Calculations on GdThTe$_4$ [Imm2] with r²SCAN+rVV10 yield a DOS at the Fermi level of 0.18 per eV per atom. Calculations on B$_2$AsP [I$\bar{4}$2d] with r²SCAN yield a net magnetic moment μ of 0.00 Bohr magnetons per atom. Calculations on MgAgAu2 [I-4m2] with r²SCAN yield an absorptive part ε$_2$ of the interband dielectric function averaged from 800 to 2500 nm of 19. With HSE06+D3, we obtain for InAlSb2 [P-4m2] a net magnetic moment μ of 0.00 Bohr magnetons per atom. Calculations on a random alloy of In1.792La0.208O3 [Ia-3] with HSE06 yield a calculated electronic band gap E$_g$ with SOC included of 2.84 eV. With r²SCAN, we obtain for Sr2Pt4As3 [I-4m2] a L* value of 71, a CIE 1976 a* coordinate of 6, a b* coordinate in CIELAB colour space of 4 and a CIELAB chroma of 7. With r²SCAN, we obtain for RbAuO2 [Cmcm] a nearest-neighbour Au–O distance of 2.01 Å and a nearest-neighbour Rb–O distance of 2.82 Å. With r²SCAN+rVV10, we obtain for CsBiZnTe$_3$ [Cmcm] an upper limit of the phonon spectrum of 188 1/cm, a highest zone-centre LO frequency of 188 1/cm, a mean phonon frequency of 87 1/cm, an equivalent Debye temperature for the first phonon frequency moment of 168 K, a widest gap in the phonon density of states of 9 1/cm and a vibrational zero-point energy of 16.3 meV/atom. Calculations on the (131) surface of beta-SnSe [Cmcm] (ending in Sn over Se, from the bulk band edges) with HSE06 yield a surface IP of 4.62 eV. As measured, SnSe (orthorhombic (GeS-type, Pnma)) has a surface ionisation energy of 4.92 eV ((100) face, XPS secondary cut-off). Calculations on LaPdSb [F$\bar{4}$3m] with r²SCAN+rVV10 yield a volume per atom of 26.2 Å³/atom. With r²SCAN, we obtain for ScCoSn$_3$ [Cmmm] a ρ of 6.90 g/cm3. With r²SCAN+rVV10, we obtain for CsK$_2$TeF [P4/mmm] a n(Te 5p) per atom summed over filled states of 5.3, a VBM-referenced center of mass of the occupied Te 5p partial DOS of -0.59 eV, a n(F 2p) per atom summed over filled states of 5.8 and a VBM-referenced center of mass of the occupied F 2p partial DOS of -4.29 eV. With r²SCAN, we obtain for ScZr$_2$Rh [I4/mmm] a mean Bader basin volume V$_{Bader}$ of Sc of 11.8 Å³, a mean Bader basin volume V$_{Bader}$ of Zr of 22.0 Å³ and a mean Bader basin volume V$_{Bader}$ of Rh of 24.9 Å³. Calculations on Zr2RuPdSb2 [I-42d] with r²SCAN+SOC (remark: The undoped crystal's own electrons and holes change the coefficient by 10 μV/K or more up to 10¹⁹ per cm³ at 900 K, and the second set's often at heavier doping and lower temperature too. Those values hang on the gap, and on giving electrons and holes the same relaxation time. HSE06 gives these bands a gap of 1.14 eV) yield an undoped conductivity σ divided by scattering time τ at 600 K of 0.0011 ×10¹⁸ per Ω m s and an undoped conductivity σ divided by scattering time τ at 900 K of 0.043 ×10¹⁸ per Ω m s. Calculations on the point defect La$_{Ba}$ in BaYCuTe$_3$ [Cmcm] (at the allowed chemical potentials that minimize its formation energy) with r²SCAN+rVV10 with HSE06 band edges yield a formation energy ΔE$_f$ with the Fermi level at the center of the bandgap of 0.40 eV. With r²SCAN, we obtain for TiTa$_5$C$_4$ [C2/m] a bulk modulus of 264 GPa. With rVV10, we obtain for a sheet of BiAsSe3 [R3m] (1 layer) a cleavage energy E$_{cl}$ of 0.44 J/m^2. With r²SCAN with HSE06 band edges, we obtain for a K/AlP(001) Schottky contact (remark: this method failed a lab check: a barrier's change between two contacts on one III–V crystal; this method failed a lab check: a barrier's change between two nitrides or other such compounds on Si or Ge) an E$_c$ − E$_F$ at the interface of 0.248 eV and an E$_F$ − E$_v$ at the interface of 2.01 eV. Calculations on electrons in BaSrGe [Pnma] with r²SCAN+SOC (remark: The undoped crystal's own electrons and holes change the coefficient by 10 μV/K or more up to 10¹⁸ per cm³ at 300 K, up to 10¹⁹ at 600 K and up to 10¹⁹ at 900 K, and the second set's often at heavier doping and lower temperature too. Those values hang on the gap, and on giving electrons and holes the same relaxation time. r2SCAN usually makes a gap too narrow. HSE06 gives these bands a gap of 0.36 eV) yield a largest ratio of power factor to scattering time at 300 K of 2.1 ×10¹⁰ W/(m K² s). With r²SCAN+SOC, we obtain for SrAlGeF [P4/nmm] (remark: The undoped crystal's own electrons and holes change the coefficient by 10 μV/K or more up to 10²⁰ per cm³ at 300 K, up to 10²⁰ at 600 K and up to 10²¹ at 900 K, and the second set's often at heavier doping and lower temperature too. Those values hang on the overlap, and on giving electrons and holes the same relaxation time. r2SCAN can close a real gap. HSE06 gives these bands no gap) an undoped electrical conductivity over relaxation time along the a axis at 300 K of 23 ×10¹⁸ per Ω m s, an undoped electrical conductivity over relaxation time along the a axis at 600 K of 31 ×10¹⁸ per Ω m s and an undoped electrical conductivity over relaxation time along the a axis at 900 K of 40 ×10¹⁸ per Ω m s. With r²SCAN, we obtain for Li$_6$BrCl$_5$ [C2/m] a n(Br 4p) per atom summed over filled states of 5.7, a VBM-referenced center of mass of the occupied Br 4p partial DOS of -0.93 eV, a n(Cl 3p) per atom summed over filled states of 5.8 and a VBM-referenced center of mass of the occupied Cl 3p partial DOS of -1.63 eV. Calculations on BaPd$_2$AgIn$_4$ [R$\bar{3}$m] with r²SCAN yield a nearest-neighbour Pd–In distance of 2.76 Å, a nearest-neighbour Ag–In distance of 2.87 Å and a nearest-neighbour Ba–In distance of 3.54 Å. With r²SCAN+rVV10, we obtain for CdSn2Cl6 [C2/m] a m*$_e$ (∥ layers) of 0.63 m0, a conduction-band density-of-states effective mass of 0.70 m0, a N$_c$ at 300 K of 1.5e+19 cm⁻³, a splitting between the lowest and second-lowest conduction bands of 0.79 eV, a hole effective mass m$_h$* of 2.5 m0 and an in-plane hole effective mass m*$_h$,∥ of 2.7 m0. Calculations on the (100) surface plane of Cu$_2$ZnAl$_2$ [Pmmn] (slab thickness = 6.1 Å) with r²SCAN+rVV10 yield an electronic density of states near the Fermi level (within about 0.2 eV) of 0.338 states/eV per atom.